Co2RhGa3 (P4/mmm) by DFT-r2SCAN => lightness (L*) 75, a* value 0.00, CIELAB b* 7, CIE 1976 a,b chroma 7
ZrSn2(010) surface (#70), Sn termination above Zr by DFT-r2SCAN => specific surface energy 1.1 J/m²
ZrTi2Ni2Pd2As4 (#6) by DFT-r2SCAN => elastic tensor component C46 -1.3 GPa
PrZn3P3 (#194), neutral V_P center, site 2d at 1/3 2/3 0.75, P-rich by DFT-r2SCAN => defect formation energy (no ionic relaxation) 2.90 eV
Ag5TeO6 (#12) by DFT-r2SCAN => plasma frequency ω_p 1.78 eV, rms band velocity at the Fermi level 2.86 ×10⁵ m/s, bulk resistivity × electron mean free path 44.9 ×10⁻¹⁶ Ω m², smallest principal plasma frequency 0.56 eV, maximum plasma energy ħω_p 2.90 eV, figure of merit ρλ along the optimal transport axis 17.0 ×10⁻¹⁶ Ω m²
TiWSi2C4 (P3m1) by DFT-HSE06 (remark: without LO-TO splitting) => ω_max(Γ) 791 cm^-1
ordered Cs1.5Na0.5BeF4 (#164) by r2SCAN shifted to the HSE06 gap => absorption threshold for vertical transitions at α = 1 μm⁻¹ 9.40 eV, calculated offset of the absorption onset above the band gap 0.39 eV, absorption threshold for vertical transitions at α = 10 μm⁻¹ 10.06 eV, α at 589 nm (direct transitions only) 0.00 per μm, ideal solar cell efficiency for a 0.5 μm thick absorber with direct absorption only 0.0 %
AgCo3Pd2Se8 (#160) by DFT-r2SCAN (remark: metallic, and in good metals electrons carry most of the heat) => Pugh's ratio B/G 3.78, longitudinal wave velocity 4.30 km/s, transverse speed of sound 1.90 km/s, average sound velocity 2.15 km/s, θ_D 238 K, minimum phonon thermal conductivity 0.63 W m⁻¹ K⁻¹
copper silver sulfide (AgCuS) (#63) by DFT-r2SCAN => cell length a 3.930 angstrom, lattice parameter b 6.766 angstrom, lattice parameter c 8.271 angstrom, crystal density 6.145 g/cc, average nearest-neighbor distance 2.319 angstrom; vs experiment: a = 4.06, b = 6.66, c = 7.99 Å (diffraction, on the paper's own axes), density 6.26 g/cm³ (stromeyerite, from X-ray cell)
CsLiHfS3 (#63) by DFT-r2SCAN => splitting of the top two valence bands 0.02 eV
AgMnScCl6 (#163) by r2SCAN+U => largest sphere-integrated spin magnetic moment 4.49 μB
Y2WCrC3 (#8) by DFT-r2SCAN (remark: metallic, and in good metals electrons carry most of the heat) => Pugh's ratio B/G 1.92, longitudinal wave velocity 5.85 km/s, transverse speed of sound 3.24 km/s, average sound velocity 3.61 km/s, θ_D 443 K, minimum phonon thermal conductivity 1.2 W m⁻¹ K⁻¹
CeO2(111) (Fm-3m) with a Ge(111) (Fd-3m) overlayer by r2SCAN+rVV10 => separation work 1.80 J/m², shortest nearest-neighbour distance across the interface 1.81 angstrom, interface dipole 0.211 eV
Rh3PdAl4 (#123) by DFT-r2SCAN => elastic tensor component C11 326 GPa, elastic tensor component C12 128 GPa, elastic tensor component C13 164 GPa, elastic tensor component C33 253 GPa, elastic tensor component C44 114 GPa, elastic tensor component C66 105 GPa
MoO3 (Pc) by DFT-r2SCAN => bulk modulus 34 GPa
Si2CN4 (#41) by DFT-r2SCAN => volume per atom 13 Å3/atom